DFT results

According to r2SCAN with spin–orbit coupling, trigonal CsNaAsH [P3m1] has a r²SCAN energy gap with spin-orbit interaction of 1.29 eV.
At the r2SCAN with spin–orbit coupling level, cubic PtBe₅ [F4̄3m] shows a r²SCAN energy gap with spin-orbit interaction of 0.08 eV.
According to r2SCAN with spin–orbit coupling, rhombohedral BaSiF [R3̄m] has a r²SCAN energy gap with spin-orbit interaction of 0.13 eV.
At the r2SCAN with spin–orbit coupling level, rhombohedral LaSc(BO₃)₂ [R3̄] shows a r²SCAN energy gap with spin-orbit interaction of 5.23 eV.
At the r2SCAN with spin–orbit coupling level, orthorhombic SrCuScSeS₂ [Cmcm] shows a r²SCAN energy gap with spin-orbit interaction of 1.04 eV.
At the r2SCAN with spin–orbit coupling level, monoclinic CaMg(AsO₄)F [C2/c] shows a r²SCAN energy gap with spin-orbit interaction of 5.11 eV.
As measured, Cu2ZnSnSe4 (I-4) has a band gap of 1.0 eV. According to r2SCAN with spin–orbit coupling, kesterite Cu₂ZnSnSe₄ has a r²SCAN energy gap with spin-orbit interaction of 0.00 eV.
According to r2SCAN with spin–orbit coupling, triclinic C₂₄H₃₂Cl₂N₈O₂Pt [P1̄] has a r²SCAN energy gap with spin-orbit interaction of 2.38 eV.